First-principles data

We ran PET-OMat-S (machine-learned potential) on ordered Ta₀.₅Nb₀.₅N in Pmm2 (remark: without LO-TO splitting) and found that its highest-frequency Γ mode without LO–TO splitting is 569 cm^-1.
We ran PET-MAD-S 1.6 (machine-learned potential) on ordered NbAs₀.₅P₀.₅ in P6̄m2 (remark: without LO-TO splitting) and found that its highest-frequency Γ mode without LO–TO splitting is 367 cm^-1.
Measurements on BaO3Ti (tetragonal perovskite, P4mm) find a highest zone-centre phonon of 520 cm⁻¹ (powder, 300 K, Raman spectroscopy). We ran DFT-PBEsol on BaO₃Ti in P4mm (remark: without LO-TO splitting) and found that its highest-frequency Γ mode without LO–TO splitting is 724 cm^-1.
When ordered Mg₀.₅Zn₀.₅Te in R3m is calculated with DFT-PBEsol (remark: without LO-TO splitting), the highest-frequency Γ mode without LO–TO splitting is 265 cm^-1.
When CuPt-ordered In₀.₅Al₀.₅P in R3m is calculated with DFT-PBEsol (remark: without LO-TO splitting), the highest-frequency Γ mode without LO–TO splitting is 418 cm^-1.
We ran DFT-PBEsol on AgCu₂Sn in P6̄m2 (remark: without LO-TO splitting) and found that its highest-frequency Γ mode without LO–TO splitting is 266 cm^-1.
We ran DFT-PBEsol on Cd₂HgSeTe₂ in I4̄m2 (remark: without LO-TO splitting) and found that its highest-frequency Γ mode without LO–TO splitting is 167 cm^-1.
We ran DFT-PBEsol on hexagonal close-packed Lu (remark: without LO-TO splitting) and found that its highest-frequency Γ mode without LO–TO splitting is 127 cm^-1.
When CaMg₂Sb₂ in P3̄m1 (+1% biaxial strain in the (0001) plane) is calculated with DFT-PBEsol (remark: without LO-TO splitting), the highest-frequency Γ mode without LO–TO splitting is 242 cm^-1.
When BiC₂KO₆ in C2/c is calculated with DFT-r2SCAN (remark: without LO-TO splitting), the highest-frequency Γ mode without LO–TO splitting is 1470 cm^-1.
When rock salt SrTe is calculated with DFT-PBE (remark: without LO-TO splitting), the highest-frequency Γ mode without LO–TO splitting is 111 cm^-1.
We ran r²SCAN+rVV10 on Cs₂NaNbS₄ in I4̄2m (remark: without LO-TO splitting) and found that its highest-frequency Γ mode without LO–TO splitting is 421 cm^-1.